First-principles data

| crystal | symmetry | case | measured | method | remark | highest zone-center phonon frequency [cm⁻¹] |
|---|---|---|---|---|---|---|
| PdPtSi | No. 129 | - | - | MACE-MPA-0 (machine-learned potential) | without LO-TO splitting | 462 |
| HKSn | No. 40 | (001)-plane biaxial strain: -1% | - | PET-OMAD-S (machine-learned potential) | without LO-TO splitting | 1447 |
| CCl3F3Si | No. 12 | at a pressure of 2 GPa | - | rVV10 | without LO-TO splitting | 1143 |
| IrPdPt2Si4 | No. 6 | - | - | PET-OMAD-S (machine-learned potential) | without LO-TO splitting | 422 |
| Al2Mo5Pt | No. 115 | - | - | EAM (force field) | without LO-TO splitting | 320 |
| NiSi4Ti | No. 166 | - | - | PBEsol | without LO-TO splitting | 419 |
| Ca4CrIrO12V2 | No. 2 | - | - | r2SCAN+U | without LO-TO splitting | 760 |
| As3Ga3InP | No. 160 | +1% axial strain in the [1-100] direction | - | PBEsol | without LO-TO splitting | 325 |
| In3NaP2Te2 | No. 115 | (001)-plane biaxial strain: -3% | - | HISS | without LO-TO splitting | 346 |
| zinc molybdenum oxide (ZnMoO4) | No. 14 | - | ZnMoO4 (P2/c): highest zone-centre phonon 878 cm⁻¹ (powder, FT-Raman) | r2SCAN | without LO-TO splitting | 949 |
| AlMoZn2 | No. 123 | - | - | LDA | without LO-TO splitting | 346 |
| CaLiSn | No. 139 | - | - | WC | without LO-TO splitting | 394 |
| HfZr3C2N2 | Pmmm | - | - | PET-MAD-S 1.6 (machine-learned potential) | without LO-TO splitting | 594 |
| Ga4La2O9 | No. 55 | - | - | r2SCAN | has imaginary modes; without LO-TO splitting | 893 |
| BaAlF5 | P212121 | - | - | r2SCAN | without LO-TO splitting | 703 |
| BaHf2O5 | C2/m | - | - | r2SCAN | without LO-TO splitting | 797 |
| Heusler YAu2In | Fm-3m | - | - | r2SCAN | without LO-TO splitting | 147 |
| BrLaNiO6 | No. 149 | - | - | PBEsol | not the ground state; without LO-TO splitting | 628 |
| Ag4ScTi3 | No. 107 | - | - | MACE-MPA-0 (machine-learned potential) | without LO-TO splitting | 260 |
| Mn7Pd | No. 225 | - | - | HSE06 | doubtful; without LO-TO splitting | 235 |
| rock-salt scandium monosulphide | No. 225 | +3.6% axial strain in the [110] direction | - | AM05 | without LO-TO splitting | 326 |
| P6Sr3UY2 | No. 12 | - | - | r2SCAN+rVV10 | without LO-TO splitting | 314 |
| BaPbPdSi2 | No. 107 | in the BaPdGeSi2 lattice | - | r2SCAN | without LO-TO splitting | 327 |
| KLaO6Zr2 | No. 123 | - | - | PBEsol | without LO-TO splitting | 755 |
| double perovskite Ba2O6ScTa | - | - | - | r2SCAN | without LO-TO splitting | 812 |
| Au6In2SbSn | No. 25 | - | - | PET-OMat-S (machine-learned potential) | without LO-TO splitting | 147 |
| CuPt2W | No. 123 | - | - | PBEsol | without LO-TO splitting | 221 |
| Ru4Si3 | Pnma | - | - | r2SCAN | without LO-TO splitting | 402 |
| Be5Hf | No. 191 | - | - | r2SCAN | without LO-TO splitting | 728 |
| AsTe2 | C2/m | +3% shear strain between [001] and [010] | - | PBEsol+D3(BJ) | without LO-TO splitting | 195 |
| carbon dioxide phase I | - | - | CO2 (alpha-CO2 (cubic), Pa-3): highest zone-centre phonon 2344 cm⁻¹ (film, 65 K, infrared transmission spectroscopy) | LDA | without LO-TO splitting | 2466 |
| BeCd4Se5 | No. 82 | - | - | r2SCAN+rVV10 | without LO-TO splitting | 446 |